Simulation summary

At the HSE level, Cr2Tl [I4/mmm, No. 139] (remark: without LO-TO splitting) shows a highest zone-center phonon frequency of 374 cm⁻¹.
According to r²SCAN, Mg4PtAg2 [R-3m, No. 166] has a resistivity times mean free path along worst axis of 16.9 ×10⁻¹⁶ Ω m².
Experimentally, LaTaO4 (Cmc21) has a volume of 13.70 Å³/atom (diffraction). According to r²SCAN, lanthanum orthotantalate [P21/c, No. 14] has a volume of 14.1 Å³ per atom.
Measurements on CdSnAs2 (I-42d) find a density of 5.72 g/cm³ (chalcopyrite). At the r2SCAN+rVV10 level, chalcopyrite CdSnAs2 [I-42d] shows a density of 5.65 g/cm³, an energy above competing phases of -52 meV/atom and a cohesive energy of 2.90 eV/atom.
At the r2SCAN+rVV10 level, Cs3LuAs2 [Ibam, No. 72] shows a field gradient Vzz (Lu) of -14.2 ×10²¹ V/m², a field gradient's asymmetry (Lu) of 0.24, a quadrupole coupling size (Lu) of 1195 MHz, a highest NQR line (Lu) of 255 MHz, a field gradient Vzz (As) of 4.77 ×10²¹ V/m² and a field gradient's asymmetry (As) of 0.17.
At the PET-MAD-S 1.6 (machine-learned potential) level, NbV2Si [Ama2, No. 40] (biaxially strained by +1% in the (100) plane) shows an energy relative to the unstrained cell of 2.393 meV/atom and a mean in-plane stress, positive in tension of 2.719 GPa.
At the r²SCAN level, a Ga dopant on a Si site (Ga_Si) (site 2 of 3) in Ca2Ir3PtSi4 [C222, No. 21] (1 in every 12 substituted) shows a density of states within about 0.4 eV of the Fermi level of 0.444 states/eV per atom.
In experiments on RuP4 (P-1), the band gap is 0.64 eV (h, triclinic, powder, 400 to 550 K, thermal gap, twice the resistivity activation energy, resistivity vs temperature). According to HSE, β-ruthenium tetraphosphide (at the r2SCAN geometry) has a theoretical least direct gap of 2.13 eV.